Simulation summary

ordered SnS0.125Se0.625Te0.25 (Pm, monoclinic)
functional: rev-vdW-DF2
computed Eg^dir: 0.747 eV

BN (Fmm2, orthorhombic), +0.5% biaxial strain in the (010) plane
functional: vdW-DF-cx
computed Eg^dir: 4.366 eV
measured: BN (hexagonal (h-BN), P63/mmc): smallest direct gap = 6.4 eV (film, 300 K, photocurrent spectroscopy)

rock-salt FRb (Fm-3m, cubic)
functional: HSE06@PBE
computed Eg^dir: 7.968 eV
measured: band gap = 10.3 eV

ordered Sc0.25Ga0.25Al0.5N (P-42m, tetragonal), +1.2% biaxial strain in the (001) plane
functional: PW91
computed Eg^dir: 3.145 eV

1T-HfSe2 (P-3m1), +2.25% shear strain between [11-20] and [0001]
functional: LDA
remark: doubtful: the gap is so narrow that the bands may be crossed or inverted
computed Eg^dir: 1.222 eV
measured: unstrained HfSe2 (1T, P-3m1): smallest direct gap = 2.02 eV (reflectivity)

BInN2 (I-42d, tetragonal)
functional: LDA (VWN)
computed Eg^dir: 1.912 eV

ScPb2VO6 (Amm2)
functional: PBE
computed Eg^dir: 2.124 eV

cubic F3MgRb
functional: PBEsol
computed Eg^dir: 7.289 eV

PtS (P42/mmc)
functional: PW91+SOC
computed Eg^dir: 0.472 eV
measured: band gap = 0.64 eV (tetragonal, B17, polycrystal, thermal gap, p-type)

ordered Cd0.5Zn0.5S0.5Se0.5 (R3m, rhombohedral)
functional: PBEsol
computed Eg^dir: 1.050 eV
measured: Cd0.5Zn0.5S0.5Se0.5 (wurtzite, P63mc): band gap = 2.43 eV (film, 300 K, optical transmission)

ZnS (F-43m), on the lattice of ZnSe
functional: GW (G₀W₀@PBE)
computed Eg^dir: 2.588 eV
measured: unstrained ZnS (sphalerite, F-43m): band gap = 3.6 eV (at Γ)

B3N2P (I-4m2)
functional: LDA
computed Eg^dir: 1.562 eV

AlIn2N3 (I-4m2, tetragonal), +1.2% uniaxial strain along [001]
functional: HSE06@PBE
computed Eg^dir: 1.463 eV

loellingite As2Fe, -3% uniaxial strain along [100]
functional: GW (G₀W₀@PBEsol)
computed Eg^dir: 0.667 eV

In3AlN4 (P3m1)
functional: GW (G₀W₀@PBE)
computed Eg^dir: 0.715 eV

antifluorite Na2Se (Fm-3m), (110) surface, 19.4 Å film
functional: HSE06@PBE
computed Eg^dir: 2.842 eV

Pb2SeSO6 (Pm), +2% biaxial strain in the (010) plane
functional: HSE06@PBE
computed Eg^dir: 4.122 eV

Li2N2Zr (P-3m1, trigonal)
functional: HSE06@PBE
computed Eg^dir: 3.707 eV

wurtzite CdS (P63mc, hexagonal)
functional: PBE+SOC
computed Eg^dir: 1.205 eV
measured: band gap = 2.4 eV (greenockite)

Al2InP3 (Imm2, orthorhombic)
functional: GW (G₀W₀@PBEsol)
computed Eg^dir: 2.313 eV

β-Ga2O3 (C2/m, monoclinic), +2% biaxial strain in the (100) plane
functional: PBE+D3(BJ)
computed Eg^dir: 2.139 eV
measured: unstrained Ga2O3 (β, C2/m): smallest direct gap = 4.9 eV (ARPES)

cubic Na2S, +2% biaxial strain in the (001) plane, other dimensions held
functional: HSE06@PBE
computed Eg^dir: 3.327 eV

CdHgTe3Zn (P3m1, trigonal), on the lattice of MgHgZnTe3
functional: HSE06@PBE
computed Eg^dir: 0.975 eV

ZB InP, -1% biaxial strain in the (110) plane
functional: PBE0@PBE
computed Eg^dir: 2.007 eV
measured: unstrained InP (zincblende, F-43m): band gap = 1.34 eV (300 K, direct)